Calculated properties

## A15 BiNb3
r²SCAN results
per-axis rms displacement of Nb atoms from equilibrium at 298 K: 0.064 Å
per-axis rms displacement of Bi atoms from equilibrium at 298 K: 0.065 Å

## Al2GaZnCa (I4mm)
r²SCAN results
interband contribution to ε_2 at 0.5 eV: 9.4
interband contribution to ε_2 at 0.75 eV: 22
interband contribution to ε_2 at 1 eV: 17
interband contribution to ε_2 at 1.25 eV: 16
interband contribution to ε_2 at 1.5 eV: 14
interband contribution to ε_2 at 2 eV: 30

## NpAc2O6 (Pnnm)
r²SCAN shifted to the HSE06 gap results
refractive index along the a axis at 589 nm: 1.94
refractive index n_b at 589 nm: 1.86
refractive index at 589 nm for light polarized along c: 1.89

## HgLaRb2F8 (P-1)
r²SCAN results
La quadrupolar coupling magnitude: 88.0 MHz
highest nuclear quadrupole resonance frequency of lanthanum: 18.3 MHz

## LiTaIr2 (Fm-3m)
r²SCAN results
optical reflectivity R at 450 nm: 37 %
optical reflectivity R at 550 nm: 51 %
optical reflectivity R at 633 nm: 63 %
optical reflectivity R at 650 nm: 64 %

## Pt4BaSi4 (I4/m)
r²SCAN results
elastic modulus c11: 183 GPa
elastic modulus c12: 99.6 GPa
elastic modulus c13: 88.5 GPa
elastic modulus c33: 296 GPa
elastic modulus c44: 37.5 GPa
elastic modulus c66: 59.4 GPa

## BiSrO2I (Cmcm)
r²SCAN shifted to the HSE06 gap results
refractive index along the a axis at 589 nm: 2.22
refractive index n_b at 589 nm: 2.13
refractive index at 589 nm for light polarized along c: 2.24

## GaCuNiMn (F-43m)
r²SCAN results
remark: metallic, and in good metals electrons carry most of the heat
B/G: 3.14
compressional wave velocity: 5.04 km/s
transverse wave speed c_T: 2.38 km/s
mean sound speed: 2.68 km/s
Debye temperature θ_D: 345 K
amorphous limit of the lattice thermal conductivity: 1.0 W/(m K)

## Zn(0001) on SrMoO4(112) (scheelite structure)
r²SCAN+rVV10 results
remark: this method failed a lab check: a work of adhesion's change between two substrates
work of separation: 0.440 J/m^2
W_adh (upper limit 2 × metal surface energy): 0.439 J/m^2
Young contact angle θ_Y: 104 degrees

## Cd2KCsSPo2 (Cm), +2.4% isotropic strain within the (001) plane
GGA-PBEsol results
softest optical mode frequency at q = 0 (negative if unstable): 38.67 cm-1

## ordered NiGe0.25Si0.75 (P21/m)
r²SCAN results
elastic modulus c44: 107 GPa
elastic modulus c55: 135 GPa
elastic modulus c66: 133 GPa
elastic modulus c15: 5.4 GPa
elastic modulus c25: -0.5 GPa
elastic modulus c35: -7.2 GPa

## Sc6AsSe3S2 (C2/m)
r²SCAN results
K_0: 92 GPa

## elpasolite cesium sodium scandium chloride, (001) plane strained biaxially by +2%, remaining dimensions unchanged
mBEEF results
remark: doubtful
direction-averaged hole mass m_h (harmonic mean): 2.161 m_0

## Bi3Ca5F (I4/mcm), absolute temperature 300 K
r²SCAN+rVV10 results
50% quantile of the κ_L-weighted phonon frequency distribution: 32 cm-1
90% quantile of the κ_L-weighted phonon frequency distribution: 136 cm-1

## BiInBa4 (C2/c)
r²SCAN results
total spin magnetic moment with spin-orbit coupling: 0.79 μB per formula unit

## InMnGe (P4/nmm)
DFT-LDA results
remark: doubtful: it includes the strain energy of another functional's geometry
ΔH_f: 0.06 eV/atom

## BeHgTe2 (I-42d), Be self-interstitial
HSE results
remark: further charges may be stable
(+2/0) charge transition level above the VBM: 0.86 eV
(+2/0) charge transition level below the CBM: 1.05 eV

## SnAg3 (Fm-3m)
r²SCAN results
ΔH_f: 0.06 eV/atom
experiment: SnAg3 (Pmmn): formation enthalpy -0.04862 eV/atom (298.15 K, solid-state EMF at 327-427 K)

## Ti5CN4 (Immm)
r²SCAN results
atomic volume: 9.6 Å3/atom

## Be4BaLi2O6 (P4/ncc)
r²SCAN results
remark: without LO-TO splitting
highest-frequency Γ mode without LO–TO splitting: 961 cm-1

## InCu3K2F12 (C2/m)
r²SCAN results
orbital-resolved DOS at E_F for Cu 3d (eV⁻¹ per Cu atom): 0.23
orbital-resolved DOS at E_F for In 5s (eV⁻¹ per In atom): 0.001
orbital-resolved DOS at E_F for In 5p (eV⁻¹ per In atom): 0.00
orbital-resolved DOS at E_F for F 2p (eV⁻¹ per F atom): 0.026

## monoclinic hafnia, C–vacancy complex (C_O–Vac_O)
PBE0 results
remark: C_O–v_O(+8) may not be converged; the host may rearrange around C_O(+6); C_O(+6) may not be converged
binding energy E_b ((C_O–Vac_O) (q = +8) from C_O (q = +6) + Vac_O (q = +2), positive if bound): -2.38 eV

## AgPtSr4 (P4/mmm)
r²SCAN results
visible light transmittance of a 10 nm film: 54 %
width of the photon-energy range with hyperbolic dispersion: 0.00 eV
avg. Im ε_inter for λ from 800 to 2500 nm: 24

## VNiSbO6 (P-31c)
r²SCAN+U results
per-atom electron population of the occupied Sb(5p) states: 1.0
centre of gravity of the occupied Sb 5p states with respect to the top of the valence band: -4.90 eV
per-atom electron population of the occupied O(2p) states: 4.9
centre of gravity of the occupied O 2p states with respect to the top of the valence band: -2.76 eV